[HSE06+D3] ZrSe2 in P-3m1: calculated direct band gap = 1.56 eV, calculated density = 5.81 g/cc, E_hull (compound itself excluded from the hull) = -86 meV per atom [measured: smallest direct gap 1.61 eV, density 5.47 g/cm³]
[r2SCAN] orthorhombic SnZnLa₂S₅ in Cmc2₁: G-modulus = 27.4 GPa, E = 72.3 GPa, Poisson's ratio ν = 0.32, calculated density = 4.95 g/cc, incompressibility K = 62.9 GPa, universal anisotropy index A^U = 1.5
[r2SCAN] aragonite CaCO3 in Pnma: a-axis electron effective mass = 0.98 mₑ, b-axis electron effective mass = 1.1 mₑ, effective electron mass in the c direction = 1.2 mₑ
[r2SCAN] CaCu5Ge2 in Immm: C11 = 134 GPa, C12 = 63.3 GPa, C13 = 71.8 GPa, C22 = 202 GPa, C23 = 69.5 GPa, C33 = 166 GPa
[PBEsol] rhombohedral SnNaS₂ in R3̄m: ρλ perpendicular to the c-axis = 16.09 10⁻¹⁶ Ω m², ρλ along the c-axis = 38.27 10⁻¹⁶ Ω m²
[r2SCAN] Na3VO4·3H2O in R3: powder SHG coefficient = 1.61 pm/V, d_max for E(2ω) ∥ E(ω) = 2.35 pm/V, Miller's rule coefficient Δ = 0.362 pm/V
[HSE06+SOC] cubic GeTe in Fm-3m, holes: thermoelectric power at 900 K and a carrier density of 1e+18 cm⁻³ = 101 μV/K, thermoelectric power at 900 K and a carrier density of 1e+19 cm⁻³ = 224 μV/K, thermoelectric power at 900 K and a carrier density of 1e+20 cm⁻³ = 256 μV/K, thermoelectric power at 900 K and a carrier density of 1e+21 cm⁻³ = 115 μV/K
[r2SCAN+rVV10 with HSE06 band edges] tetragonal BiCa₂SrN in P4/mmm, substitutional O impurity at the Bi site (O_Bi): zero-phonon line for electron capture in charge state +1 = 0.50 eV, d_FC (electron capture, initial charge state +1) = 0.39 eV
[r2SCAN+U shifted to the HSE06 gap] KV6O11 in P21: long-wavelength refractive index = 2.75, ion-clamped dielectric constant = 7.57, refractive index at a wavelength of 589 nm = 3.01, optical anisotropy Δn in the long-wavelength limit = 0.427, birefringence at 589 nm = 0.432, E_onset (direct absorption, α = 1/μm) = 1.65 eV
[r2SCAN] hexagonal InScSr in P6₃/mmc: absolute value of eQV_zz/h at the scandium nucleus = 15.7 MHz, highest NQR transition frequency for Sc = 3.37 MHz, indium electric field gradient (V_zz) = 12.3 ×10²¹ V/m², quadrupole asymmetry parameter for indium = 0.00, absolute value of eQV_zz/h at the indium nucleus = 230 MHz, highest NQR transition frequency for In = 38.3 MHz
[r2SCAN] trigonal TaSrAsO₆ in P312 (remark: signs depend on the cell's orientation): bare electronic contribution to r22 = -0.49 pm/V, bare electronic contribution to r41 = 0.00 pm/V
[r2SCAN] orthorhombic AlMoV₂ in Ama2 (remark: metallic, and in good metals electrons carry most of the heat): B/G ratio = 2.53, longitudinal sound velocity v_L = 6.60 km/s, transverse wave speed c_T = 3.36 km/s, average elastic wave velocity v_m = 3.77 km/s, Debye temperature = 463 K, κ_L,min = 1.3 W m-1 K-1
[r2SCAN] hexagonal Al₁₂Pt₇Sr₂ in P6̄: calculated energy gap = 0.0 eV
[HSE06] TiTa2Nb3 in P4/mmm, +3% uniaxial strain along [110], other dimensions held: mean density of states in a window of roughly ±0.2 eV centred on E_F = 1.430 states/eV per atom, E_strained − E_unstrained = 10.30 meV per atom, longitudinal stress in uniaxial tension (+) or compression (−) = 5.739 GPa
[rev-vdW-DF2] orthorhombic Pd₅Hf in Cmmm: mean density of states in a window of roughly ±0.2 eV centred on E_F = 0.452 states/eV per atom
[r2SCAN] monoclinic CrCuNaSe₃ in P2₁/m: Cu 3d partial density of states at the Fermi level per eV per Cu atom = 0.34, Cr 3d partial density of states at the Fermi level per eV per Cr atom = 0.19, Se 4p partial density of states at the Fermi level per eV per Se atom = 0.37